Simulation summary

molybdenum ditelluride (MoTe2) in P6₃mc, lattice fixed to that of ZrTe₂ by PBEsol+DMFT => electronic specific heat coefficient 14.013 mJ/(mol K²)
NiTe2 in Pa-3 by PBEsol+DMFT => electronic specific heat coefficient 2.727 mJ/(mol K²) [expt.: NiTe2 (P-3m1): Sommerfeld coefficient = 5.7 mJ/(mol K²) (at low temperatures, from the heat capacity, on a single crystal)]
Ta₃Ru in Fm3̄m, (110) facet, 4.5 Å slab by PBEsol+DMFT => electronic specific heat coefficient 8.108 mJ/(mol K²)
Ta₂NbGaN in Cmc2₁ by PBEsol+DMFT => electronic specific heat coefficient 6.095 mJ/(mol K²)
NbSiSb in P4/nmm by PBEsol+DMFT => electronic specific heat coefficient 1.452 mJ/(mol K²)
Mn₂Ti₂CSi₂ in I4/mmm, lattice fixed to that of Mn₂Zr₂CSi₂ by PBEsol+DMFT => electronic specific heat coefficient 50.204 mJ/(mol K²)
Hf2Co3Ni4 in C2/m, -2.4% biaxial strain in the (010) plane by PBEsol+DMFT => electronic specific heat coefficient 49.374 mJ/(mol K²)
LaRhSi2 in Cmcm by PBEsol+DMFT => electronic specific heat coefficient 5.232 mJ/(mol K²)
RuAg₄ in R3̄m by PBEsol+DMFT => electronic specific heat coefficient 16.400 mJ/(mol K²)
Mn3FeCo4 in I4/mmm by PBEsol+DMFT => electronic specific heat coefficient 84.88 mJ/(mol K²)
WCoCu in I4mm, lattice fixed to that of WRuCu by PBEsol+DMFT => electronic specific heat coefficient 5.136 mJ/(mol K²)
CoPt₂Ni in P4/mmm by PBEsol+DMFT => electronic specific heat coefficient 49.04 mJ/(mol K²)
Ni2AsSe2, sheet, two layers, turned 180°, Se over Se by PBEsol+DMFT => electronic specific heat coefficient 6.625 mJ/(mol K²)
Cu3Au-type NbIr₃ by PBEsol+DMFT => electronic specific heat coefficient 3.588 mJ/(mol K²)
NiLu₂S₄ in Fd3̄m by PBEsol+DMFT (remark: not the ground state) => electronic specific heat coefficient 62.328 mJ/(mol K²)
RhCo₄NiGa₂ in R3̄m by PBEsol+DMFT => electronic specific heat coefficient 161.04 mJ/(mol K²)
Ta2Mo5 in I4/mmm by PBEsol+DMFT => electronic specific heat coefficient 9.800 mJ/(mol K²)
TaW₂Mo₂ in R3̄m by PBEsol+DMFT => electronic specific heat coefficient 4.905 mJ/(mol K²)
LaCoSi2 in Cmcm by PBEsol+DMFT => electronic specific heat coefficient 5.872 mJ/(mol K²)
B2 iron monosilicide (FeSi), -1% [001] uniaxial strain by PBEsol+DMFT => electronic specific heat coefficient 1.810 mJ/(mol K²) [expt.: FeSi (cubic, P213): Sommerfeld coefficient = 5.1 mJ/(mol K²) (linear term below 0.1 K, from defect-induced carriers)]
Ba₃Nb₂SnO₉ in P3̄m1 by PBEsol+DMFT => electronic specific heat coefficient 23.49 mJ/(mol K²)
CoPt₄Zn in P4/mmm by PBEsol+DMFT => electronic specific heat coefficient 59.688 mJ/(mol K²)
CoNiPd₂ in P6̄m2 by PBEsol+DMFT => electronic specific heat coefficient 127.44 mJ/(mol K²)
Sc₂MoGa₅ in I4mm, (100) facet, 6.1 Å slab by PBEsol+DMFT => electronic specific heat coefficient 9.920 mJ/(mol K²)